{"formula": "Cr2NiRh", "sg": "P4/mmm", "xc": "r²SCAN", "energy above hull [meV/atom]": 5, "cohesive energy [eV/atom]": 4.34, "states at Fermi level [per eV per atom]": 0.86, "unenhanced Sommerfeld coefficient [mJ/(mol K²)]": 8.12, "density [g/cm³]": 8.75}
{"formula": "Eu2YbCoC4", "sg": "C2/m", "xc": "r²SCAN", "energy above hull [meV/atom]": 42, "cohesive energy [eV/atom]": 5.41, "states at Fermi level [per eV per atom]": 0.58, "unenhanced Sommerfeld coefficient [mJ/(mol K²)]": 10.96, "density [g/cm³]": 7.70, "formation energy with spin-orbit coupling [eV/atom]": -0.221}
{"formula": "Ni2SiP", "sg": "Pbca", "xc": "r²SCAN", "energy above hull [meV/atom]": 23, "cohesive energy [eV/atom]": 4.80, "states at Fermi level [per eV per atom]": 0.35, "unenhanced Sommerfeld coefficient [mJ/(mol K²)]": 3.32, "density [g/cm³]": 5.96}
{"formula": "Zr3Pd2In", "sg": "P4/mmm", "xc": "r²SCAN", "energy above hull [meV/atom]": 91, "cohesive energy [eV/atom]": 5.14, "states at Fermi level [per eV per atom]": 0.79, "unenhanced Sommerfeld coefficient [mJ/(mol K²)]": 11.10, "density [g/cm³]": 8.43}
{"formula": "Mg3Cu2Zn9", "sg": "Immm", "xc": "r²SCAN", "energy above hull [meV/atom]": 74, "cohesive energy [eV/atom]": 1.95, "states at Fermi level [per eV per atom]": 0.25, "unenhanced Sommerfeld coefficient [mJ/(mol K²)]": 8.3, "density [g/cm³]": 6.11}
{"formula": "YCu3", "sg": "Pmmn", "xc": "r²SCAN", "energy above hull [meV/atom]": 49, "cohesive energy [eV/atom]": 4.12, "states at Fermi level [per eV per atom]": 0.61, "unenhanced Sommerfeld coefficient [mJ/(mol K²)]": 5.76, "density [g/cm³]": 7.03}
{"formula": "Sc2MgSi2", "sg": "P4/mbm", "xc": "r²SCAN", "energy above hull [meV/atom]": 0.0, "cohesive energy [eV/atom]": 4.53, "states at Fermi level [per eV per atom]": 0.31, "unenhanced Sommerfeld coefficient [mJ/(mol K²)]": 3.60, "density [g/cm³]": 3.04}
{"formula": "Heusler Ni2MnSn", "xc": "r²SCAN", "energy above hull [meV/atom]": 10, "cohesive energy [eV/atom]": 4.19, "states at Fermi level [per eV per atom]": 0.50, "unenhanced Sommerfeld coefficient [mJ/(mol K²)]": 4.72, "density [g/cm³]": 8.86, "formation energy with spin-orbit coupling [eV/atom]": -0.239, "lab value": "formation enthalpy -118.8 kJ/mol (298 K, direct reaction calorimetry)"}
{"formula": "SrCaRu2Si2", "sg": "P4mm", "xc": "r²SCAN", "energy above hull [meV/atom]": 8, "cohesive energy [eV/atom]": 4.98, "states at Fermi level [per eV per atom]": 0.32, "unenhanced Sommerfeld coefficient [mJ/(mol K²)]": 4.50, "density [g/cm³]": 4.98}
{"formula": "CoNi8", "sg": "I4/mmm", "xc": "r²SCAN", "energy above hull [meV/atom]": 0.0, "cohesive energy [eV/atom]": 4.67, "states at Fermi level [per eV per atom]": 0.82, "unenhanced Sommerfeld coefficient [mJ/(mol K²)]": 17.46, "density [g/cm³]": 9.27}
{"formula": "Cu2TiSn", "sg": "P4/mmm", "xc": "r²SCAN", "energy above hull [meV/atom]": 64, "cohesive energy [eV/atom]": 4.05, "states at Fermi level [per eV per atom]": 0.42, "unenhanced Sommerfeld coefficient [mJ/(mol K²)]": 3.92, "density [g/cm³]": 7.93, "formation energy with spin-orbit coupling [eV/atom]": -0.119}
{"formula": "LiMgGe", "sg": "Pmmn", "xc": "r²SCAN", "energy above hull [meV/atom]": 29, "cohesive energy [eV/atom]": 2.72, "states at Fermi level [per eV per atom]": 0.14, "unenhanced Sommerfeld coefficient [mJ/(mol K²)]": 0.99, "density [g/cm³]": 3.31}